scandium copper indium oxide ScCu3In2O6 [No. 164] / r2SCAN / softest optical mode frequency at q = 0 (negative if unstable) 31.13 cm-1 / lattice thermal conductivity at 300 K, averaged over x, y and z 21.44 W m⁻¹ K⁻¹ / c-axis lattice thermal conductivity at 300 K 24.60 W m⁻¹ K⁻¹ / lattice thermal conductivity (κxx + κyy + κzz)/3 at 300 K with one isotope per element 21.97 W m⁻¹ K⁻¹
ruthenium nickel silicide RuNi3Si8 [No. 221] / HSE06 (remark: doubtful: it includes the strain energy of another functional's geometry) / E_form -0.42 eV/atom
chromium gallium selenide CrGaSe3 [No. 36], two-dimensional crystal, 2 layers / HSE06 / valence band maximum below the vacuum level 6.12 eV
Co2FeGa2Ir2Zn [No. 123], 2 + 2 superlattice / vdW-DF2 / magnetization M 0.57 Bohr magnetons per atom
Ni3S2(10-11) [R32]/BN(100) [F-43m] junction / r2SCAN+rVV10 / smallest cross-interface atomic separation 1.88 angstrom / interface dipole potential step ΔV -0.166 eV
strontium zirconium platinum germanide Sr2ZrPt7Ge3 [No. 119] / r2SCAN / calculated band gap 0.00 eV
cobalt gold oxide Co7Au9O16 [No. 12], no spin / r2SCAN+U / density ρ 11.10 g/cm3
BaTiO3(11-20) [R3m] deposited on SrNb2O6(010) [P21/c] / r2SCAN+rVV10 with HSE06 band edges / ΔEv (film relative to the substrate) 0.429 eV / ΔEc (film relative to the substrate) -0.415 eV
LaOF(101) [P4/nmm] deposited on RbHoS2(0001) [R-3m] / r2SCAN+rVV10 with HSE06 band edges (remark: 4f levels left out) / ΔEv (film relative to the substrate) -4.09 eV / ΔEc (film relative to the substrate) -0.86 eV
half-Heusler MgAuSn [F-43m] / r2SCAN / average Bader volume of Mg 6.6 Å3 / average Bader volume of Au 32.8 Å3 / average Bader volume of Sn 27.4 Å3
cesium europium iron oxide CsEuFeO3 [No. 63] / HSE06 / calculated band gap in one spin channel 4.26 eV
LiGdBr4 [I41/a] / r2SCAN+rVV10 / Li–Br nearest-neighbor distance 2.51 angstrom / Gd–Br nearest-neighbor distance 2.91 angstrom
scandium rhodium nickel boride ScRh2NiB [No. 123] / PBEsol (remark: without LO-TO splitting) / ω_max(Γ) 633 cm-1
platinum tin oxide PtSnO4 [No. 10] / r2SCAN / convex hull distance ΔE_hull 27 meV atom⁻¹ / cohesive energy Ec 4.60 eV/atom / density ρ 9.10 g/cm3 / SOC-corrected formation energy -1.235 eV/atom
indium telluride In4Te3 [No. 58] / HSEsol / calculated band gap 0.50 eV; vs lab value: band gap 0.48 eV (In4Se3 type, orthorhombic, direct)
YN(100) [Fm-3m] deposited on Y2Ti2O7(100) [Fd-3m] / r2SCAN+rVV10 with HSE06 band edges / ΔEv (film relative to the substrate) 2.23 eV / ΔEc (film relative to the substrate) -1.20 eV
Br2Cs2MnO6V2 [No. 35] / r2SCAN+U / shear modulus 10.3 GPa / Young's modulus 27.4 GPa / Poisson coefficient 0.33 / density ρ 3.89 g/cm3 / bulk modulus (K) 17.0 GPa / universal elastic anisotropy index 7.6
wolframite-type MgWO4 [P2/c] / r2SCAN / electronic contribution to the dielectric constant 4.10 / lattice contribution to the static dielectric constant 9.23 / optical refractive index 2.03 / refractive index anisotropy (Δn) 0.211 / sub-bandgap reflectance 0.115 / αe 7.96 Å³ per formula unit; vs lab value: refractive index 2.167 (at 1064 nm, greatest principal value, prisms)
Mo-Rh-Co compound MoRh2Co [No. 38] / r2SCAN / mean atomic volume 13.4 Å^3/atom
GeMn2Se6Ta [No. 2] / r2SCAN+rVV10 (remark: the magnetic order is undecided) / max. atomic moment 4.34 Bohr magnetons / net magnetization 0.01 T / magnitude of the spin polarization at the Fermi level 57 % / FM stabilisation energy against the most favourable competing order -60 meV per magnetic atom
strontium rhodium zinc antimonide Sr2Rh3ZnSb4 [No. 115] / r2SCAN / mean atoms-in-molecules (AIM) charge on Sr 1.41 e / mean atoms-in-molecules (AIM) charge on Rh -0.83 e / mean atoms-in-molecules (AIM) charge on Zn 0.21 e / mean atoms-in-molecules (AIM) charge on Sb -0.14 e
vanadium chromium carbide VCr2C [No. 63] / r2SCAN / slope of ω(P) for the highest-energy phonon 3.5 cm-1/GPa / Gruneisen parameter of the highest phonon mode 1.66 / minimum mode Grüneisen parameter γ_min (ω ≥ 50 cm-1) 1.25 / bulk modulus 300 GPa
Ba4SnF10 [I4/m] / r2SCAN / ab-plane effective electron mass 1.4 m₀ / effective mass of electrons along the crystallographic c axis 1.2 m₀
Ba2F2GeTe2 [No. 115] / r2SCAN and r2SCAN+rVV10 / max. EO coefficient rij 6.50 pm/V / largest product of the cubed refractive index and the Pockels coefficient 125 pm/V / highest n³r normalized by the relative permittivity in the field direction 8.75 pm/V
In2O6Te [No. 150] / r2SCAN+rVV10 / shear modulus 68 GPa / Young's modulus 181 GPa
Ge2SSn2Te3 [No. 160], +1.5% biaxial strain in the (0001) plane / PBEsol (remark: without LO-TO splitting) / ω_max(Γ) 195 cm-1
pyrophyllite dehydroxylate (Al2O11Si4) / rev-vdW-DF2 / average electron effective mass 0.50 m₀
SiO2(01-11) [P3221]/InI(010) [Cmcm] junction / r2SCAN+rVV10 / smallest cross-interface atomic separation 2.12 angstrom
BaMg2(PO4)2 [R-3], at 300 K / r2SCAN / median velocity of phonons carrying heat along the worst-conducting direction 2.0 km/s / median relaxation time τ of the heat carriers in the most thermally resistive direction 12 ps
SrRhCuAs2 [I-4m2] / r2SCAN / K0 52 GPa
Ag2BeSiTe4 [I-4] / r2SCAN and r2SCAN+rVV10 (remark: signs depend on the cell's orientation) / r41^el -4.35 pm/V / r63^el -4.26 pm/V / r13^el -1.29 pm/V / r51^el -1.32 pm/V
Ac(111) [Fm-3m]/BeSiN2(010) [Pna21] junction / r2SCAN+rVV10 (remark: this method failed a lab check: work of separation) / ideal work of separation 2.31 J/m²